## LaNiIrAl5 in Imm2
r2SCAN meta-GGA results
plasma frequency: 4.47 eV
rms Fermi velocity: 6.49 ×10⁵ m/s
resistivity times mean free path: 17.3 ×10⁻¹⁶ Ω m²
lowest plasma frequency: 3.70 eV
highest plasma frequency: 5.12 eV
resistivity times mean free path along best axis: 13.2 ×10⁻¹⁶ Ω m²

## Sc3GaO6 in R-3
G0W0 with the Bethe-Salpeter equation (from r2SCAN) results
calculated optical gap by G0W0 and the Bethe-Salpeter equation: 6.28 eV
energy of the lowest direct exciton by G0W0 and the Bethe-Salpeter equation: 6.36 eV
calculated binding energy of the exciton that the optical gap counts: 0.86 eV

## K2PdH4 in I4/mmm
r2SCAN meta-GGA results
shear modulus: 8.4 GPa
Young's modulus: 21.5 GPa
Poisson ratio: 0.28
density: 2.42 g/cm³
hydrostatic bulk modulus: 16.3 GPa
universal anisotropy index: 0.10

## PaCl3 in Cmcm
r2SCAN+rVV10 results
net moment: 0.00 μB per atom

## cubic HfRu(110)/orthorhombic AlGaN2(100) [wurtzite (11-20)] contact
r2SCAN+rVV10 with HSE06 band edges results
remark: this method failed a lab check: a barrier's change between two metals on one substrate
electron barrier: 1.87 eV
hole barrier: 2.52 eV

## Ca3SO6 in R-3
LAK results
energy of formation: -2.45 eV per atom

## KMgIrCl6 in P312
HSE06+BSE results
energy of the lowest bright exciton: 3.140 eV

## C20H44Li2N4 in P-1, H vacancy
DD-RSH-CAM results
transition level above valence band (+1/0): 0.82 eV
transition level below conduction band (+1/0): 5.76 eV
transition level above valence band (0/-1): 4.21 eV
transition level below conduction band (0/-1): 2.37 eV

## CsGdW2O8 in P-3m1
HSE06 hybrid DFT results
calculated least direct gap: 6.21 eV
calculated band gap with spin-orbit coupling: 6.02 eV

## α-quartz-type GaAsO4
revPBE results
elastic constant C33: 79.4 GPa
elastic constant C44: 30.1 GPa
elastic constant C66: 18.3 GPa
experiment: C33 103.5 GPa (single crystal, Brillouin spectroscopy), C44 30.7 GPa (single crystal, Brillouin spectroscopy), C66 19.2 GPa (experiment quoted from Cambon et al.)

## CaTiPt2Al in I-4m2
DFT (PBEsol) results
remark: without LO-TO splitting
top optical phonon: 333 cm⁻¹

## Ti8NiPd3 in P4/mmm
r2SCAN meta-GGA results
absorption of a small sphere in water (400 to 700 nm): 15 μm²/μm³
absorption of a small sphere in water (700 to 1350 nm): 3.9 μm²/μm³

## Rb2Co3S4 in Ibam
r2SCAN meta-GGA results
energy above hull: 0.0 meV/atom
cohesive energy: 3.90 eV/atom
density: 3.85 g/cm³

## CrTe2, 2D form
DFT-LDA results
net moment: 0.76 μB per atom

## ottemannite Sn2S3 in Pnma, substitutional Se on the S site, Wyckoff position 4c at (0.28, 0.25, 0.71), growth conditions giving the defect its lowest formation energy
r2SCAN+rVV10 with HSE06 band edges results
formation energy with Fermi level at valence band top (charge +2): 0.59 eV
formation energy with Fermi level at valence band top (charge +1): 0.18 eV
formation energy with Fermi level at valence band top (charge 0): 0.05 eV
formation energy with Fermi level at valence band top (charge -2): 2.99 eV

## BaSrSe2O6 in R-3, +1.5% uniaxial strain along [1-100], other dimensions held
r2SCAN meta-GGA results
mean distance to the nearest neighbour: 1.899 Å
shortest distance from Ba to its first shell of neighbours: 2.812 Å
longest distance from Ba to its first shell of neighbours: 2.835 Å

## Ba2PuTaO6 in C2/m
r2SCAN meta-GGA results
density: 8.40 g/cm³

## GdPoCl in P4/nmm
r2SCAN+rVV10 results
band centre from the valence band top (filled shells, Cl 3p): -5.16 eV

## Sc3RuIr2Ga3 in P-62m, same cell size and shape as Sc3RuCo2Ga3
DFT-LDA results
remark: doubtful
density of states within about 0.2 eV of the Fermi level: 0.762 states/eV per atom

## AgTlGeF6 in P312, O substituting for F, 5.56% O
WC results
net spin moment of the cell: 1 μB
largest spin moment on one atom: 0.397 μB

## Cs4SeSO6 in P3m1
SevenNet-l3i5 (machine-learned potential) results
energy of formation: -1.58 eV per atom

## ordered In0.5Ga0.5P in P3m1, at 1 gigapascals
DFT (PBEsol) results
lowest optical phonon at the zone centre (negative if imaginary): 59.18 cm⁻¹
mean lattice thermal conductivity at 300 K: 40.42 W/(m K)
lattice thermal conductivity across the c axis at 300 K: 42.48 W/(m K)
lattice thermal conductivity along the c axis at 300 K: 36.30 W/(m K)
mean lattice thermal conductivity at 300 K with a single isotope of each element: 41.61 W/(m K)

## Zr3Pd2PtIn3(11-21) surface in P-62m, terminated by Pt over In
r2SCAN meta-GGA results
work function: 4.41 eV

## Li4CuNBr2 in Immm
DFT (PBEsol) results
remark: doubtful
mean electronic relative permittivity: 4.771
long-wavelength refractive index (mean over directions): 2.184

## MgNi2Ga2 in P4/mbm
r2SCAN meta-GGA results
interband ε2 (3 eV): 11
interband ε2 (5 eV): 14

## Ti5Si3 in P63/mcm, (11-22) surface
r2SCAN meta-GGA results
surface energy: 2.17 J/m²

## GaAs1−xSbx (x = 0.6875)/InxAl1−xAs (x = 0.875) interface (substrate: InP(001))
HSE06 with spin–orbit coupling results
electron barrier from the first layer into the second: -0.580 eV
hole barrier from the first layer into the second: 0.528 eV
calculated first layer's gap: 0.652 eV
calculated second layer's gap: 0.600 eV

## Ti8Al2CN5 in P-3m1, substitutional Zn on the Al site, Zn doping level: 25%
BEEF-vdW results
density of states within about 0.4 eV of the Fermi level: 0.401 states/eV per atom

## CaPb4Te5 in I4/m
DFT (PBEsol) results
volume: 33.1 Å³ per atom

## MgNiF4 in I4_1md
r2SCAN+U results
highest phonon frequency: 583 cm-1
highest longitudinal phonon frequency at gamma: 583 cm-1
mean phonon frequency: 308 cm-1
Debye temperature of the mean phonon frequency: 592 K
widest phonon gap: 0 cm-1
zero point energy: 57.4 meV/atom

## La2Ni4CuGa3 in P-4m2
r2SCAN meta-GGA results
electrons per atom (filled shells, Cu 3d): 9.7
band centre from the Fermi level (filled shells, Cu 3d): -3.00 eV
electrons per atom (filled shells, Ga 4s): 1.3
band centre from the Fermi level (filled shells, Ga 4s): -6.72 eV
electrons per atom (filled shells, Ga 4p): 2.4
band centre from the Fermi level (filled shells, Ga 4p): -2.71 eV

## KEuAsO4 in P2_1/m
r2SCAN shifted to the HSE06 gap results
refractive index at 589 nm (nearly perpendicular to the ab plane): 1.85
refractive index at 589 nm (along b): 1.92
refractive index at 589 nm (at 9° from a): 1.97